First-principles data

compound, symmetry, method, result, expt.
tetragonal MgF₂, #87, DFT-r2SCAN, magnetic moment 0.00 μB per atom, -
Mn3Hg13S4, C2/m, r2SCAN+rVV10, largest atomic moment 4.19 μB; magnetisation 0.00 T; size of the spin polarisation at Fermi level 0.0 %; lead of parallel spins over the best other order -21 meV per magnetic atom, -
MgZnO2, P4/mmm, DFT-HSE06, theoretical smallest direct gap 4.682 eV, "MgZnO2 (alloy, P63mc): band gap 4.5 eV (film)"
rhombohedral NaTcCl₆, #148, r2SCAN+rVV10, magnetic moment 0.25 μB per atom, -